## BaMg₂Ti₂O₇ (space group #44)
r2SCAN results
remark: has imaginary modes; without LO-TO splitting
highest-frequency Γ mode without LO–TO splitting: 714 1/cm

## Ca₃In₂O₆ (space group #139)
vdW-DF2 results
remark: without LO-TO splitting
highest-frequency Γ mode without LO–TO splitting: 644 1/cm

## CuAuZnGeSe₄ (space group #82)
PET-MAD-S 1.6 (machine-learned potential) results
remark: without LO-TO splitting
highest-frequency Γ mode without LO–TO splitting: 233 1/cm

## W₃VCN (space group #44)
MACE-MPA-0 (machine-learned potential) results
remark: without LO-TO splitting
highest-frequency Γ mode without LO–TO splitting: 553 1/cm

## Co8RhS8 (space group Fm-3m)
r2SCAN results
remark: without LO-TO splitting
highest-frequency Γ mode without LO–TO splitting: 451 1/cm

## LaNi₂Ga₂ (space group #139)
PET-OMat-S (machine-learned potential) results
remark: without LO-TO splitting
highest-frequency Γ mode without LO–TO splitting: 229 1/cm

## zinc-blende mercury(II) telluride, under uniaxial strain of +3% in the [111] direction
PBEsol results
remark: without LO-TO splitting
highest-frequency Γ mode without LO–TO splitting: 107 1/cm
experiment: HgTe (zinc blende, F-43m): highest zone-centre phonon = 116 cm⁻¹ (film, 1.5 K, resonant Raman scattering)

## CaLaPdZn₂ (space group #44)
PBEsol results
remark: without LO-TO splitting
highest-frequency Γ mode without LO–TO splitting: 232 1/cm